Calculated properties

Calculations on La2Sr2O5 (C2/c) with r2SCAN, harmonic, at constant volume yield a harmonic heat capacity at 298 K by r2SCAN of 198.9 J/(mol K). With r2SCAN, we obtain for Y2PtZn (Amm2) an energy above hull of 14 meV/atom, a cohesive energy of 4.72 eV/atom, a states at Fermi level of 0.76 per eV per atom, an unenhanced Sommerfeld coefficient of 7.12 mJ/(mol K²), a density of 8.02 g/cm³ and a formation energy with spin-orbit coupling of -0.861 eV/atom. Calculations on PdAu8Al6 (R-3) with r2SCAN yield an energy above hull of 49 meV/atom, a cohesive energy of 3.92 eV/atom, a states at Fermi level of 0.30 per eV per atom, an unenhanced Sommerfeld coefficient of 10.6 mJ/(mol K²), a density of 11.89 g/cm³ and a formation energy with spin-orbit coupling of -0.404 eV/atom. With r2SCAN+rVV10, we obtain for amorphous Si78B14Ca8 oxynitride with 78% N (remark: a learned potential made the glass) a vibrational entropy at 300 K of 1.31 k_B per atom and a zero-point energy of 111 meV/atom. With r2SCAN, we obtain for In2Ag2SiS6 (Cc) an isochoric heat capacity (50 K) of 90 J/(mol K), an isochoric heat capacity (100 K) of 155 J/(mol K), an isochoric heat capacity (200 K) of 221 J/(mol K), an isochoric heat capacity (298 K) of 246 J/(mol K), an isochoric heat capacity (600 K) of 266 J/(mol K) and an isochoric heat capacity (1000 K) of 272 J/(mol K). Calculations on AuRh8La3 (R-3m) with r2SCAN yield an energy above hull of 0.0 meV/atom, a cohesive energy of 5.48 eV/atom, a states at Fermi level of 0.69 per eV per atom, an unenhanced Sommerfeld coefficient of 19.7 mJ/(mol K²), a density of 10.77 g/cm³ and a formation energy with spin-orbit coupling of -0.589 eV/atom. Calculations on YTi3B8 (P6/mmm) with r2SCAN yield a mean linear thermal expansion coefficient at 300 K of 5.469 10⁻⁶/K, a mean Grüneisen parameter at 300 K of 1.341, a heat capacity at constant pressure at 300 K of 189.8 J/(mol K) and an entropy at 298.15 K of 131.4 J/(mol K). With PBEsol+DMFT, we obtain for IrTi (P4/mmm) (uniaxial strain ∥ [001]: -2.4%) an electronic heat capacity coefficient γ of 5.810 mJ/(mol K²). With r2SCAN, we obtain for In3Au2CuLa3 (P-62m) an energy above hull of 0.0 meV/atom, a cohesive energy of 4.06 eV/atom, a states at Fermi level of 0.48 per eV per atom, an unenhanced Sommerfeld coefficient of 10.26 mJ/(mol K²), a density of 9.04 g/cm³ and a formation energy with spin-orbit coupling of -0.772 eV/atom. Calculations on RbBS2 (R-3c) with r2SCAN+rVV10 yield a vibrational entropy (50 K) of 25.2 J/(mol K), a vibrational entropy (100 K) of 55.2 J/(mol K), a vibrational entropy (200 K) of 97.6 J/(mol K), a vibrational entropy (298 K) of 127.2 J/(mol K), a vibrational entropy (600 K) of 188.0 J/(mol K) and a vibrational entropy (1000 K) of 236.8 J/(mol K). Measurements on BPO4 (I-4) at ambient pressure find a linear thermal expansion coefficient of 9.4 10⁻⁶/K (powder, 298 to 1173 K, high-temperature X-ray diffraction). With PBEsol, we obtain for cristobalite-like BPO4 (pressurized to 12 GPa) a lowest optical phonon at the zone centre (negative if imaginary) of 288.7 cm⁻¹, a mean linear thermal expansion coefficient at 300 K of 5.441 10⁻⁶/K, a mean Grüneisen parameter at 300 K of 0.648, a heat capacity at constant pressure at 300 K of 75.72 J/(mol K) and an entropy at 298.15 K of 56.784 J/(mol K). Calculations on MgScMoO4 (Imma) with r2SCAN+U yield an isochoric heat capacity (50 K) of 11.2 J/(mol K), an isochoric heat capacity (100 K) of 40.6 J/(mol K), an isochoric heat capacity (200 K) of 100.1 J/(mol K), an isochoric heat capacity (298 K) of 131.6 J/(mol K), an isochoric heat capacity (600 K) of 161.7 J/(mol K) and an isochoric heat capacity (1000 K) of 170.1 J/(mol K).